Simulation summary

* Cd2HgTe3 (Cc, monoclinic): r2SCAN+rVV10 volume 34.7 A^3/atom
* GaSc3Y2N6 (C2/m, monoclinic), neutral Sc monovacancy (V(Sc)) (site 2 of 2), 36-atom supercell, referenced to the pure elements: r²SCAN (remark: doubtful: a missing or small moment may come from starting with too little spin, or none) formation energy 9.57 eV
* Sc3RhGa2AlGe2 (Amm2): r²SCAN CIELAB lightness 75, a* 3, b* coordinate in CIELAB colour space -4, colour coordinate C* (CIELAB) 5
* CuCoTi4 (P4/mmm, tetragonal): r²SCAN mean atoms-in-molecules (AIM) basin volume for Ti 13.2 Å³, mean atoms-in-molecules (AIM) basin volume for Co 17.7 Å³, mean atoms-in-molecules (AIM) basin volume for Cu 18.2 Å³
* CdCu2GeTeSe3 (Cm, monoclinic), Cu monovacancy (V(Cu)): HSE06 (0/-1) acceptor level above the valence band 0.04 eV, (0/-1) acceptor level below the conduction band 0.76 eV
* AuLa5 (P4/mmm, tetragonal): r²SCAN CIELAB lightness 83, a* 1, b* coordinate in CIELAB colour space -3, colour coordinate C* (CIELAB) 3
* Zn2PI (I-42d, tetragonal): r²SCAN density 4.66 g/cm³, decomposition energy (negative if stable) -12 meV/atom, crystal binding energy relative to isolated atoms 2.35 eV atom⁻¹
* Pd3Ni3Mn2 (Pmmm, orthorhombic): r²SCAN incompressibility 171 GPa
* Pt2BaGe2 (C2/c, monoclinic): r²SCAN Ba 5p orbital occupancy per atom 6.0, centroid of the occupied Ba 5p PDOS (EF = 0) -13.94 eV, Pt 5d orbital occupancy per atom 9.0, centroid of the occupied Pt 5d PDOS (EF = 0) -3.86 eV, Ge 4s orbital occupancy per atom 1.5, centroid of the occupied Ge 4s PDOS (EF = 0) -9.14 eV
* Al3Cu2FeZrHf2 (Amm2, orthorhombic): r²SCAN largest local spin moment inside an integration sphere 1.64 μB
* antifluorite K2Te, uniaxial strain ε = +4.5% along [001]: HSE06 volume 46.9 A^3/atom [observed: unstrained K2Te (Fm-3m): volume 45.15 Å³/atom (diffraction)]
* Fe2TaAs3 (Pmn2_1, orthorhombic): r2SCAN+rVV10 (remark: the magnetic order is undecided) net spin moment 0.01 μB/atom
* PdBaO2 (Cmcm, orthorhombic): r²SCAN rms vibrational amplitude of Ba in the a direction at 298 K 0.093 angstrom, b-axis RMS displacement of Ba at 298 K 0.088 angstrom, √⟨u_c²⟩ of Ba at 298 K 0.091 angstrom, rms vibrational amplitude of Pd in the a direction at 298 K 0.097 angstrom, b-axis RMS displacement of Pd at 298 K 0.077 angstrom, √⟨u_c²⟩ of Pd at 298 K 0.069 angstrom
* SnHf2 (P6_3/mmc, hexagonal): HSE06 min. optical phonon freq. at Γ (imag. as negative) 64.84 cm-1
* TiHfN2 (P6_3/mmc, hexagonal): r²SCAN mean Bader charge on hafnium atoms 2.20 e, mean Bader charge on titanium atoms 1.59 e, mean Bader charge on nitrogen atoms -1.89 e
* Pt4PdBa2As3 (P-4m2, tetragonal): r²SCAN volume 20.9 A^3/atom
* Ba3Sr3Au4 (Amm2): r²SCAN mean Bader charge on barium atoms 1.11 e, mean Bader charge on strontium atoms 0.94 e, mean Bader charge on gold atoms -1.54 e
* AlZrLiC2 (P2/m, monoclinic): r²SCAN volume 11.3 A^3/atom
* LiSO3Cl (C2/m, monoclinic): r2SCAN+rVV10 volume 16.0 A^3/atom
* LaTlSe2 (P6_3/mmc, hexagonal): r2SCAN+SOC r2SCAN Eg w/ SOC 1.87 eV
* Ba5SeS4 (Immm): r2SCAN+rVV10 volume 33.3 A^3/atom
* CoCO3 (Cmcm): r2SCAN+U mean combined spin moment of each Co atom and the polarization it induces 3 μB
* C7H4AgNO2S2 (P2_1/c, monoclinic): r2SCAN+rVV10 second-order elastic constant C11 29.9 GPa, second-order elastic constant C12 13.6 GPa, second-order elastic constant C13 15.4 GPa, second-order elastic constant C22 25.1 GPa, second-order elastic constant C23 11.9 GPa, second-order elastic constant C33 22.6 GPa
* AlFe3Si2 (1 0 0) surface (P4/mmm, tetragonal), terminated by a half-occupied layer of AlSi2, with 3 Fe beneath: r²SCAN γ_surf 3.12 J m-2
* AlZnAuPd (P4mm, tetragonal): r²SCAN reflectance at 450 nm 49 %, reflectance at 550 nm 51 %, reflectance at 633 nm 79 %, reflectance at 650 nm 81 %
* InGa2Ge2 (I4/mmm): r²SCAN reflectance at 450 nm 73 %, reflectance at 550 nm 73 %, reflectance at 633 nm 70 %, reflectance at 650 nm 70 %
* MnSb2O6 (P-31m, trigonal), Sb-site Bi (Bi(Sb)), with 8.33% bismuth: PBEsol+DMFT largest local d moment surviving at long times in the paramagnet 4.882 μB, largest instantaneous d-shell moment m_inst 4.894 μB
* Ti5Si (R32, rhombohedral): r²SCAN elastic shear modulus 53 GPa, elastic modulus (E) 140 GPa
* TmSO5H (P2_1/c, monoclinic), at a temperature of 300 K: r²SCAN phonon frequency below which 50% of the heat is carried 47 cm-1, phonon frequency below which 90% of the heat is carried 161 cm-1
* 2H-WSe2 (P6_3/mmc, hexagonal), vacancy-vacancy pair (V(W)–V(Se)): HSE06 binding energy of the complex (p-type limit, EF = Ev, positive if bound) 2.21 eV, binding energy of the complex (neutral pair from neutral constituents, positive if bound) 2.21 eV
* RuCaSb (P4/nmm, tetragonal): r²SCAN incompressibility 74 GPa
* GaCo2Hf (Pm-3m, cubic): PET-OMat-S (machine-learned potential) Voigt–Reuss–Hill shear modulus 65.03 GPa, Young's modulus (Voigt–Reuss–Hill average) 170.3 GPa, highest Γ-point phonon frequency of the simulation cell 218.2 cm-1, configurational energy (Fm-3m ordering taken as zero) 92.88 meV/atom, Poisson's ratio (Hill) 0.309, polycrystalline P-wave velocity 4.641 km/s